Q: What does r2SCAN give for intermetallic TaAu (P4/nmm, #129)?
A: The E_f is -0.11 eV per atom.

Q: What does r2SCAN give for Zr2NbSi2 (zirconium niobium silicide) (P4/mbm, #127)?
A: The E_f is -0.91 eV per atom.

Q: What does r2SCAN give for Sn2PbSe2Te (P3m1, #156)?
A: The E_f is -0.44 eV per atom.

When MgGeO3 (phase not stated) is measured, the formation enthalpy is -1208.3 kJ/mol (298 K).
Q: What does HSE06 give for MgGeO3 (Pbca)?
A: The E_f is -2.21 eV per atom.

Task: estimate the r2SCAN result for Cu2RhTi2Ge2Si2 (Pnma, #62) (no spin).
Answer: E_f -0.43 eV per atom

Q: What does r2SCAN give for Rb4PbPa3O12 (rubidium lead protactinium oxide) (Im-3m, #229)?
A: The E_f is -2.76 eV per atom.

Task: estimate the PBEsol result for intermetallic Nb2NiBi (P2_1/m, #11).
Answer: E_f 0.09 eV per atom

Task: estimate the SOGGA result for intermetallic NiAgPt5 (R3m, #160) (remark: doubtful: it includes the strain energy of another functional's geometry).
Answer: E_f 0.05 eV per atom

Q: What does r2SCAN+rVV10 give for Ba2GaSnSe5 (barium gallium tin selenide) (Cmc2_1, #36)?
A: The E_f is -1.41 eV per atom.

Experimentally, MoO2 (P21/c) has a formation enthalpy of -588.9 kJ/mol (298 K).
Task: estimate the r2SCAN+D3 result for monoclinic molybdenum dioxide.
Answer: E_f -2.12 eV per atom

Task: estimate the optPBE-vdW result for intermetallic Au8In3Sn (R3m, #160).
Answer: E_f -0.05 eV per atom

Q: What does PBEsol give for CdTiP2O8 (C2/m)?
A: The E_f is -2.37 eV per atom.

Q: What does HSE06 give for intermetallic TiTaWAl (Pmmm, #47)?
A: The E_f is -0.13 eV per atom.

Q: What does r2SCAN give for CaPa(PO4)2 (P-1)?
A: The E_f is -3.10 eV per atom.

Task: estimate the PET-MAD-S 1.6 (machine-learned potential) result for HgAg2SiSe2Te2 (Cm, #8) (Cm order with 58% unlike pairs).
Answer: E_f -0.22 eV per atom

Q: What does optB88-vdW give for Ca3MnC4 (C2/m) (remark: doubtful: it includes the strain energy of another functional's geometry)?
A: The E_f is -0.14 eV per atom.

As measured, Ni2Mg (P63/mmc) has a formation enthalpy of -53.09 kJ/mol (calorimetry).
Q: What does r2SCAN+rVV10 give for C36 Ni2Mg (P6_3/mmc, #194)?
A: The E_f is -0.15 eV per atom.

Task: estimate the r2SCAN+rVV10 result for SiTeSe (C2/m, #12).
Answer: E_f -0.26 eV per atom

As measured, W5Si3 (I4/mcm) has a formation enthalpy of -170 kJ/mol, or -0.22 eV/atom.
Task: estimate the r2SCAN result for tetragonal pentatungsten trisilicide.
Answer: E_f -0.16 eV per atom

Task: estimate the HSE06 result for Cu2SeCl (I-42d, #122).
Answer: E_f -0.35 eV per atom

Q: What does r2SCAN give for MgAl2TiO6 (magnesium aluminum titanium oxide) (R3, #146)?
A: The E_f is -3.23 eV per atom.

Q: What does r2SCAN give for Cu3InO3 (R-3c)?
A: The E_f is -0.80 eV per atom.

Task: estimate the rVV10 result for MgY2Te4 (R-3m).
Answer: E_f -1.18 eV per atom

Q: What does BEEF-vdW give for 1T-CrTe2 (P-3m1)?
A: The E_f is -0.21 eV per atom.

Q: What does r2SCAN give for Tl3ThF7 (thallium thorium fluoride) (Cm, #8)?
A: The E_f is -3.05 eV per atom.

Task: estimate the r2SCAN result for ScCuSi (P-62m).
Answer: E_f -0.71 eV per atom

Q: What does r2SCAN give for BeAg2GeO4 (I-4, #82)?
A: The E_f is -1.45 eV per atom.

Q: What does r2SCAN+rVV10 give for sodium yttrium bromide (Na3YBr6) (P2_1/c, #14)?
A: The E_f is -1.93 eV per atom.

Q: What does PET-OMat-S (machine-learned potential) give for In2AlCo3Ir3Sc3 (Imm2, #44)?
A: The E_f is -0.55 eV per atom.

Q: What does r2SCAN give for A15 AuTa3?
A: The E_f is -0.06 eV per atom.

Task: estimate the r2SCAN result for La2Ir12P7 (P-6).
Answer: E_f -0.68 eV per atom

Task: estimate the PBEsol result for Hf4Zr2FeAs2 (Amm2).
Answer: E_f -0.68 eV per atom